Calculated properties

| compound | symmetry | system | functional | remark | result | measured |
|---|---|---|---|---|---|---|
| Gd3InN | Pm-3m | - | DFT-r2SCAN | - | largest atom-resolved magnetic moment 7.02 μ_B; saturation magnetisation μ_0M_s 2.20 T; spin polarization ratio at the Fermi energy (absolute value) 56 %; energy of the lowest non-ferromagnetic order relative to the ferromagnetic state 15 meV per magnetic atom | - |
| TiMoN | P3m1 | - | DFT-r2SCAN | - | compression modulus 247 GPa | - |
| yttrium aluminum silicide Y3Al2Si4 | P-6m2 | - | DFT-r2SCAN | - | V/N 19.8 A^3/atom | - |
| PdAs2O6 | P-31m | - | DFT-r2SCAN | - | theoretical density 6.15 g/cm^3 | - |
| SnGeSi3 | R3m | - | GFN1-xTB (tight binding) | - | min. optical phonon freq. at Γ (imag. as negative) 31.84 cm^-1 | - |
| PbO (lead monoxide) | P6_3/m | - | r²SCAN+rVV10 | - | total magnetic moment per atom 0.00 Bohr magnetons per atom | - |
| Rb (rubidium) | I4/mmm | - | AM05 | doubtful | electronic DOS in a window of about ±0.2 eV centered on the Fermi energy 0.756 states/eV per atom; average band velocity magnitude at EF 8.119 10⁵ m/s; isotropically averaged Drude plasma energy 4.404 eV; ⟨ρλ⟩ (orientational average) 21.66 10⁻¹⁶ Ω m² | Rb (Im-3m): plasma energy = 3.65 eV (from optical plasma edge, core polarisation neglected) |
| Li2TiO3 (lithium metatitanate) | C2/c | - | G0W0 from r²SCAN | - | G0W0-corrected r2SCAN minimum direct band gap 4.57 eV; energy difference between the lowest direct and fundamental quasiparticle gaps (G₀W₀, r²SCAN starting point) 0.04 eV | - |
| GaNbO4 (gallium niobate) | P-42_1m | - | DFT-r2SCAN | - | theoretical density 5.78 g/cm^3; cohesive energy (E_coh) 5.96 eV per atom | - |
| ZrCl4 (zirconium(IV) chloride) | P2_1/c | - | r²SCAN+D4 | - | heat of formation -2.09 eV per atom | ZrCl4 (P2/c): formation enthalpy = -980.52 kJ/mol (polycrystal, 298.15 K, chlorination calorimetry) |
| intermetallic YRhIn | Pnma | - | DFT-PBE | - | theoretical density 7.89 g/cm^3; decomposition energy (negative if stable) -51 meV atom⁻¹; cohesive energy (E_coh) 4.82 eV per atom; DOS(EF) 0.57 per eV per atom | - |
| HfSiC2 | R3m | +2.4% biaxial strain in the (0001) plane, other dimensions held | DFT-r2SCAN | - | calculated bandgap 1.64 eV | - |
| silver mercury manganese iodide AgHgMnI5 | P2_1 | - | r²SCAN+rVV10 | - | largest altermagnetic splitting between spin-up and spin-down bands 0.16 eV; average altermagnetic (AM) splitting of opposite-spin bands 0.018 eV; energy gain of the most stable altermagnetic configuration over the lowest non-altermagnetic one 0.5 meV per magnetic atom | - |
| Ca3(PO4)2 (TCP) | R-3 | - | DFT-r2SCAN | - | total magnetic moment per atom 0.00 Bohr magnetons per atom | - |
| half-Heusler TiRhSb | - | - | optB88-vdW | - | calculated lowest direct bandgap 1.594 eV | - |
| aluminum indium nitride AlIn3N4 | P-43m | - | PET-OMat-S (machine-learned potential) | - | V/N 14.5 A^3/atom | - |
| Al2S3 (aluminium sulfide) | Cc | - | DD-r²SCANH | - | calculated bandgap 4.81 eV | Al2S3 (P61): band gap = 4.1 eV |
| strontium lead bromide SrPbBr4 | I4_1/amd | - | r²SCAN+rVV10 | - | theoretical density 5.18 g/cm^3; decomposition energy (negative if stable) 32 meV atom⁻¹; cohesive energy (E_coh) 3.54 eV per atom | - |
| ZrSiC2 | P3m1 | +2.4% [11-20] uniaxial strain | PW91 | - | harmonic mean of the directional hole effective masses 0.318 m0 | - |
| platinum aluminum silicide Pt4AlSi | I4_1/amd | - | the RPA on formation and cohesion (on PBEsol's orbitals) | - | energy of formation from the elements within the RPA -0.76 eV per atom | - |
| AlBNAs | R3m | - | DFT-PBEsol | doubtful: the gap is so narrow that the bands may be inverted | harmonic mean of the directional hole effective masses 0.308 m0 | - |
| SiBN2 | P21/c | - | DFT-r2SCAN | - | total magnetic moment per atom 0.00 Bohr magnetons per atom | - |
| Pd3I4Cl2 | I4_122 | - | DFT-PBE | - | theoretical density 1.99 g/cm^3; decomposition energy (negative if stable) 13 meV atom⁻¹; cohesive energy (E_coh) 2.47 eV per atom | - |
| ZrV2O6F2 | C2/m | - | r²SCAN+rVV10 | - | V/N 14.2 A^3/atom | - |
| β-MgPd3 | - | - | DFT-PBEsol | - | bulk resistivity at room temperature 9.1 μΩ-cm | - |
| bismuth molybdenum oxide Bi2MoO6 | Cmce | - | HSE06@PBE | - | calculated bandgap 1.02 eV | Bi2MoO6 (orthorhombic Aurivillius, Pca21): band gap = 2.54 eV (powder, UV-vis diffuse reflectance) |
| zinc cadmium selenide ZnCd3Se4 | I-42m | isolated sheet, 5-layer slab | PBE+D3(BJ) | - | cleavage energy Ecl 0.53 J m⁻² | - |
| hafnium titanium carbide Hf3TiC4 | Pm-3m | - | DFT-PBEsol | - | V/N 11.7 A^3/atom | - |
| body-centered cubic vanadium | - | - | DFT-PBE | - | electronic DOS in a window of about ±0.2 eV centered on the Fermi energy 1.798 states/eV per atom; average band velocity magnitude at EF 3.897 10⁵ m/s; isotropically averaged Drude plasma energy 8.080 eV; ⟨ρλ⟩ (orientational average) 3.490 10⁻¹⁶ Ω m² | plasma energy = 5.2 eV |
| Mn2O(CN2) | C2 | - | DFT-r2SCAN | - | theoretical density 4.08 g/cm^3; cohesive energy (E_coh) 5.21 eV per atom | - |
| barium strontium tungsten oxide Ba2SrWO6 | C2/m | - | DD-r²SCANH with spin-orbit coupling | - | energy by which the lowest direct gap exceeds the band gap with the DD-r2SCANH functional 0.13 eV | - |
| Li2Ge2O5 (lithium digermanate) | Ccc2 | - | r²SCAN+rVV10 | - | V/N 12.4 A^3/atom | - |